According to DFT (r2SCAN), hexagonal titanium diboride (spin polarisation off) has a compression modulus of 261 GPa. Measurements on TiB2 (P6/mmm) find a bulk modulus of 251 GPa (298 K, adiabatic).

According to hybrid DFT (HSE06), iron(III) oxyfluoride [Pna21] has a calculated E_g of 3.57 eV.

According to DFT (r2SCAN), Re2BeSi3 [C2] has a volume per atom of 12.3 A^3/atom.

At the PBEsol+DMFT at 600 K with a fixed double counting, paramagnetic level, LuCo3Be2 [P6/mmm] shows a PM-state E_gap (DMFT) of 0.0 eV, a DMFT mass enhancement of 1.7, a coefficient of the T-linear electronic heat capacity per formula unit in DMFT of 33.0 mJ/(mol K²), a maximum root-mean-square z component of the instantaneous local moment in DMFT of 1.43 μ_B and a largest dynamically screened local magnetic moment along a single axis in the paramagnetic phase (DMFT) of 0.4 μ_B.

At the constrained RPA (on r²SCAN's bands without spin) level, Cs2VBr6 [I4/mmm] (bands: r2scan) shows a cRPA Hubbard U for the frontier d bands of 3.3 eV, an intra-atomic exchange parameter J_cRPA for the frontier d states of 0.40 eV, a U/W for the frontier d manifold in the constrained random-phase approximation of 10.26 and an ion-to-ion electron-transfer cost over the orbitals' spread due to hopping of 7.63.

At the r²SCAN+U, scaled to measurement level, K2MgO2 [Ibam] shows a Mn²⁺ luminescence energy from r2SCAN+U of 2.04 eV.

At the DFT (r2SCAN) level, Ni2PdCd2Zn [P4/mmm] shows an energy relative to competing phases of 59 meV atom⁻¹ and a total DOS at the Fermi energy of 0.42 per eV per atom.

At the DFT (PBEsol) level, rhombohedral aluminium carbide [R-3m] (under an applied pressure of 16 GPa) shows a calculated smallest direct gap of 1.923 eV.

According to r²SCAN+rVV10, BaPb3Br4F4 [P4mm] has a volume per atom of 22.6 A^3/atom.

According to DFT (PBE), LaPd2Al3 [P6/mmm] has a volume per atom of 18.9 A^3/atom. When it is measured, the volume is 18.51 Å³/atom (diffraction).

At the PBE+D3(BJ) level, a sheet of AsSbSeTe2 [R3m] (2 layers) shows a cleaving energy of 0.47 J/m2.

At the PET-OMat-S (machine-learned potential) level, Zr3HfN4 [Cmmm] shows a softest optical mode frequency at q = 0 (negative if unstable) of 122.8 1/cm.